Simulation summary

CdZn4Se4S (space group Imm2), interstitial H, in the growth that favours it most
functional: r2SCAN with HSE06 band edges
defect formation energy ΔH<sub>D</sub>,q (q = +1, E<sub>F</sub> = E<sub>V</sub>): 0.58 eV
defect formation energy ΔH<sub>D</sub>,q (q = -1, E<sub>F</sub> = E<sub>V</sub>): 4.08 eV

Ga2 Y1 (space group P6/mmm)
functional: MS2
formation energy: -0.73 eV/atom
measured: formation enthalpy = -204.3 kJ/mol (powder, high-temperature direct synthesis calorimetry)

SrZn3O4 (space group Cm)
functional: r2SCAN
largest principal value of the r2SCAN BTE lattice thermal conductivity tensor at 300 K: 5.17 W/mK

Fr2 O12 Te3 Ti1 (space group R-3m)
functional: r2SCAN
Ti 3d PDOS per atom integrated over occupied states: 2.0
centroid of the occupied Ti 3d PDOS (E<sub>VBM</sub> = 0): -2.99 eV
Te 5s PDOS per atom integrated over occupied states: 0.7
centroid of the occupied Te 5s PDOS (E<sub>VBM</sub> = 0): -9.78 eV
Te 5p PDOS per atom integrated over occupied states: 1.3
centroid of the occupied Te 5p PDOS (E<sub>VBM</sub> = 0): -5.66 eV